DFT results

TiFePtZn (F-43m)
functional: MACE-MPA-0 (machine-learned potential)
volume per atom: 13.9 A^3/atom

orthorhombic BaCu2S2, S 2p, reference: 2H-TaS2, in space group 194
functional: r2SCAN meta-GGA
binding energy relative to the valence band maximum: 161.95 eV
core-level shift: 1.14 eV
initial-state shift: 0.69 eV
final-state contribution to the core-level shift: 0.45 eV

Al0.5Ga0.5Sb/InP0.625Sb0.375 on InAs(001)
functional: HSE06 + spin-orbit coupling
electron barrier from Al0.5Ga0.5Sb into InP0.625Sb0.375: -0.850 eV
hole barrier from Al0.5Ga0.5Sb into InP0.625Sb0.375: 0.203 eV
theoretical bandgap of Al0.5Ga0.5Sb: 1.177 eV
theoretical bandgap of InP0.625Sb0.375: 0.531 eV

Zr3TiSe2Te6 (P2/m)
functional: r²SCAN+D3(BJ)
lowest optical-branch frequency at the BZ center (negative for an imaginary mode): 40.42 cm⁻¹

Y2NBr2Cl (C2/m)
functional: r²SCAN+rVV10
remark: without LO-TO splitting
highest-frequency Γ mode without LO–TO splitting: 597 cm⁻¹

cubic trichromium silicide (110) deposited on cubic ScNiBi(110)
functional: r²SCAN+rVV10
remark: this method failed a lab check: work of separation
work of separation W_sep: 3.23 J m⁻²

KFeO2 (Pbca)
functional: DFT (PBE)
volume per atom: 16.0 A^3/atom
expt.: volume = 15.55 Å³/atom (diffraction)

Ba4SnP (P4/mmm), neutral Sn-site vacancy, 24-atom host supercell
functional: r²SCAN+SOC
electronic density of states near the Fermi level (within about 0.4 eV): 0.682 states/eV per atom